First-principles data

At the HSE06 level, a random mixed crystal of CuGa0.75Al0.25Te2 (#122) shows a calculated SOC-corrected band gap of 1.35 eV and a calculated bowing parameter b of the energy gap of 0.46 eV. Experimentally, CuAl0.25Ga0.75Te2 (alloy, I-42d) has a band gap of 1.34 eV (nanostructure).
According to HSE06, S5SnY6 (#12) has a calculated SOC-corrected band gap of 0.00 eV.
According to HSE06, AuIr2Te4 (#227) has a calculated SOC-corrected band gap of 0.00 eV.
At the r2SCAN level, Au2RhSr8 (#12) shows a calculated SOC-corrected band gap of 0.00 eV.
At the r2SCAN level, CuGe6Yb2 (#38) shows a calculated SOC-corrected band gap of 0.00 eV.
At the HSE06 level, a random mixed crystal of MgSiAs1.5P0.5 (#122) shows a calculated SOC-corrected band gap of 1.79 eV and a calculated bowing parameter b of the energy gap of 0.19 eV.
At the HSE06 level, Cs4Ga4TeSe7 (P1) shows a calculated SOC-corrected band gap of 3.11 eV.
At the HSE06 level, a random mixed crystal of Ca0.631Ba0.369O (#225) shows a calculated SOC-corrected band gap of 4.11 eV.
At the r2SCAN level, AlIrSc2 (#123) shows a calculated SOC-corrected band gap of 0.00 eV.
At the r2SCAN level, CuAu4In4 (I-42m) shows a calculated SOC-corrected band gap of 0.00 eV.
According to r2SCAN, WNi5Zn4 (P4/mmm) has a calculated SOC-corrected band gap of 0.00 eV.
According to r2SCAN, Ga2In6Sn (#12) has a calculated SOC-corrected band gap of 0.00 eV.